Computed values

## ScFeO₃ (scandium iron oxide) [Amm2, no. 38], at the lattice parameters of TiFeO₃
PBEsol+SOC results
calculated band gap: 0.00 eV

## Ge2S3H2 [R-3], +1.5% biaxial strain in the (0001) plane
rev-vdW-DF2 results
energy relative to the unstrained cell: 0.206 meV/atom
mean in-plane stress, positive in tension: 0.218 GPa

## Ho-Mg compound Ho₅Mg₂₄ [I-43m, no. 217]
r2SCAN meta-GGA results
volume: 24.3 Å³ per atom

## junction between Ga₀.₅In₀.₅As and AlAs, strained to In₀.₂₅Ga₀.₇₅As (001)
HSE06+SOC results
electron barrier from the first layer into the second: 0.516 eV
hole barrier from the first layer into the second: 0.595 eV
calculated first layer's gap: 0.731 eV
calculated second layer's gap: 1.84 eV

## CaZn₂TeO₆ [R3, no. 146]
HSE06 hybrid DFT results
calculated band gap: 3.94 eV

## α-CsHF2 [I4/mcm]
r2SCAN shifted to the HSE06 gap results
refractive index at long wavelengths: 1.45
electronic permittivity: 2.09
refractive index at 589 nm: 1.45
birefringence at long wavelengths: 0.011
birefringence at 589 nm: 0.011
Abbe number: 94

## As2Se3 [P-3m1]
r2SCAN+D3(BJ) results
volume: 23.2 Å³ per atom
expt.: As2Se3 (P21/c): volume = 25.62 Å³/atom (diffraction)

## K₂CaThS₄ (potassium calcium thorium sulfide) [P2/m, no. 10]
r2SCAN+rVV10 results
volume: 27.1 Å³ per atom

## Fe4As5O13 [P-1]
r2SCAN+U results
electron mass (at 3° from [110]): 31 m_e

## Ru₆Al₅As (ruthenium aluminum arsenide) [Immm, no. 71]
r2SCAN meta-GGA results
elastic constant (C11): 392 GPa
elastic constant (C12): 150 GPa
elastic constant (C13): 141 GPa
elastic constant (C22): 378 GPa
elastic constant (C23): 147 GPa
elastic constant (C33): 388 GPa

## Ba₃Cr₂S₆ (barium chromium sulfide) [R-3c, no. 167], temperature: 300
Boltzmann equation in the hybrid HSE06 results
mean width of the phonons, as a share of their frequency, at 300 K by the Boltzmann equation in HSE06: 2.30 %
share of the lattice thermal conductivity that is tunnelling between modes at 300 K by the Boltzmann equation in HSE06: 11.63 %

## NaMgSb [P4/nmm], 121Sb Mössbauer spectrum
r2SCAN+rVV10 results
isomer shift against InSb (Sb): 1.17 mm/s
quadrupole coupling (Sb): -0.53 mm/s
field gradient Vzz (Sb): 1.21 ×10²¹ V/m²
field gradient's asymmetry (Sb): 0.00

## amorphous Ge₆Se₅₇Te₃₇
r2SCAN+rVV10 results
remark: a learned potential made the glass; this method failed its lab check; its conductivities tend to be low
Allen-Feldman thermal conductivity at 300 K: 0.138 W/(m K)
thermal diffusivity at 300 K: 0.112 mm²/s

## Rh-Pt-Cu compound RhPt₂Cu₈ [C2/m, no. 12]
r2SCAN+rVV10 results
density of states within about 0.4 eV of the Fermi level: 0.522 states/eV per atom

## MoNO2F5 [P1]
HSE06 hybrid DFT results
calculated least direct gap: 5.32 eV

## Zr2NbB6 [P6/mmm]
r2SCAN meta-GGA results
elastic constant (C11): 577 GPa
elastic constant (C12): 79.2 GPa
elastic constant (C13): 151 GPa
elastic constant (C33): 419 GPa
elastic constant (C44): 247 GPa

## Cs₂RhO₃ (cesium rhodium oxide) [Cmcm, no. 63]
r2SCAN+rVV10 results
energy above hull: 120 meV/atom
cohesive energy: 3.84 eV/atom
density: 4.31 g/cm³

## C6H4N2O2S [P21/c]
r2SCAN+rVV10 results
energy above hull: 356 meV/atom
cohesive energy: 5.04 eV/atom
density: 1.64 g/cm³

## Ta₂WN₃ (tantalum tungsten nitride) [P-6m2, no. 187], neutral tungsten vacancy, supercell of 24 atoms
r2SCAN meta-GGA results
density of states within about 0.4 eV of the Fermi level: 0.253 states/eV per atom

## Hf-Ti-Ni-Al compound HfTiNi₄Al₂ [P4/mmm, no. 123]
r2SCAN meta-GGA results
absorption of a small sphere in water (400 to 700 nm): 13 μm²/μm³
absorption of a small sphere in water (700 to 1350 nm): 9.3 μm²/μm³

## niobium oxytrifluoride [Cmcm, no. 63], holes
r2SCAN+SOC results
Seebeck coefficient at 300 K (doping 1e+18 per cm³): 655 μV/K
Seebeck coefficient at 300 K (doping 1e+19 per cm³): 457 μV/K
Seebeck coefficient at 300 K (doping 1e+20 per cm³): 263 μV/K
Seebeck coefficient at 300 K (doping 1e+21 per cm³): 90 μV/K

## K₅Pb₃As₃ (potassium lead arsenide) [Pnma, no. 62]
r2SCAN+rVV10 results
energy above hull: 0.0 meV/atom
cohesive energy: 2.59 eV/atom
density: 4.51 g/cm³
formation energy with spin-orbit coupling: -0.481 eV/atom

## C₁₂H₁₈CdN₁₀O₁₀P₂ [P-1, no. 2]
r2SCAN+rVV10 results
nearest neighbours (P–O): 1.50 Å
nearest neighbours (Cd–O): 2.29 Å

## BaAgP(10-10) (P6₃/mmc) deposited on ZrSiO₄(110) (I4₁/amd)
r2SCAN+rVV10 with HSE06 band edges results
valence offset (film less substrate): 5.02 eV
conduction offset (film less substrate): -0.73 eV

## YAgTeSe [P2₁, no. 4]
r2SCAN+rVV10 results
volume: 26.7 Å³ per atom

## Co-Pd compound CoPd₂ [Immm, no. 71]
r2SCAN meta-GGA results
interband ε2 (3 eV): 13
interband ε2 (5 eV): 5.2

## Y2PCl2 [P-3m1]
r2SCAN+rVV10 results
daylight through a 10 nm film: 67 %
width of hyperbolic range: 1.42 eV
mean interband ε2 from 800 to 2500 nm: 0.04

## TiTa2NiSi4 [Pmm2], Mo substituting for Ti, 1 in 4
N12 results
density of states within about 0.4 eV of the Fermi level: 0.548 states/eV per atom

## alpha-quartz SiO2 [P3221], C on Si's site next to interstitial K
r2SCAN meta-GGA results
binding energy (positive if they attract) (C_Si(+1) + K_i(+1) → C_Si–K_i(+2)): 0.16 eV
binding energy (positive if they attract) (C_Si(0) + K_i(+1) → C_Si–K_i(+1)): 0.28 eV
binding energy (positive if they attract) (C_Si(0) + K_i(0) → C_Si–K_i(0)): 2.46 eV

## La₃SbS₆ [Cmc2₁, no. 36], substitutional tin on the antimony site
HSE06 hybrid DFT results
transition level above valence band (+1/-1): 0.98 eV
transition level below conduction band (+1/-1): 1.01 eV

## In₂Ta₃Cl₉ (indium tantalum chloride) [C2/m, no. 12], chlorine vacancy, Wyckoff 4i, x = 0.27, y = 0, z = 0.3, growth conditions giving the defect its lowest formation energy
r2SCAN+rVV10 with HSE06 band edges results
formation energy with Fermi level in mid gap: 1.46 eV

## Cs4Na2Li2TeSe3 [Fmm2]
r2SCAN meta-GGA results
density: 3.961 g/cm³
mean distance to the nearest neighbour: 3.135 Å
lattice constant a: 9.887 Å
lattice constant b: 9.970 Å
lattice constant c: 16.26 Å
mean distance from Te to its 4 nearest neighbours: 3.001 Å